| Crystal | Space group | System | Method | Remark | ω<sub>max</sub>(Γ) [1/cm] | observed |
|---|---|---|---|---|---|---|
| Al2GeO5 | Cmcm | - | r2SCAN | without LO-TO splitting | 922 | - |
| Ba<sub>2</sub>Mn<sub>3</sub>Sb<sub>2</sub>O<sub>2</sub> | I4/mmm, #139 | - | r2SCAN | has imaginary modes; without LO-TO splitting | 351 | - |
| CuO | P4<sub>2</sub>/mmc, #131 | - | WC | without LO-TO splitting | 547 | CuO (monoclinic (tenorite), C2/c): highest zone-centre phonon 625 cm⁻¹ (powder, 300 K, Raman spectroscopy) |
| Na2CdSnSTe3 | Cm | in the unit cell of Na2ZnSnSTe3 | PBEsol | without LO-TO splitting | 320 | - |
| CsRbSn<sub>2</sub>O<sub>3</sub> | R-3m, #166 | - | SevenNet-l3i5 (machine-learned potential) | without LO-TO splitting | 589 | - |
| Cd<sub>2</sub>SiO<sub>4</sub> | I4/mmm, #139 | - | r2SCAN | without LO-TO splitting | 795 | - |
| Ga2Al3P3As2 | Imm2 | at 2 GPa | PBEsol | without LO-TO splitting | 441 | - |
| SrLaCuTe<sub>3</sub> | Cmcm, #63 | - | r2SCAN+rVV10 | without LO-TO splitting | 158 | - |
| zinc-blende HgTe | - | -1.5% uniaxial deformation along [110] | r2SCAN | without LO-TO splitting | 103 | HgTe (zinc blende, F-43m): highest zone-centre phonon 116 cm⁻¹ (film, 1.5 K, resonant Raman scattering) |
| BaZn<sub>3</sub>Al | I4mm, #107 | - | PBEsol | without LO-TO splitting | 252 | - |
| Li<sub>2</sub>AlCoO<sub>4</sub> | P2/m, #10 | - | r2SCAN | without LO-TO splitting | 671 | - |
| B2 NiAl | Pm-3m | +4.5% shear strain between [001] and [110] | PBEsol | without LO-TO splitting | 335 | - |